First-principles data

In experiments on NaGeTaO5 (C2/c), the volume is 12.84 Å³/atom (diffraction). At the DFT-HSE06 level, NaGeTaO₅ (C2/c, No. 15) shows an atomic volume of 13 A^3/atom.
At the DFT-r2SCAN level, IrHf₂N₂ (I4/mmm, No. 139) shows an atomic volume of 12 A^3/atom.
According to HSE03, CdPb₃Se₂Te₂ (R-3m, No. 166) has an atomic volume of 30 A^3/atom.
According to DFT-r2SCAN, VTa₂C₂ (R-3m, No. 166) has an atomic volume of 12 A^3/atom.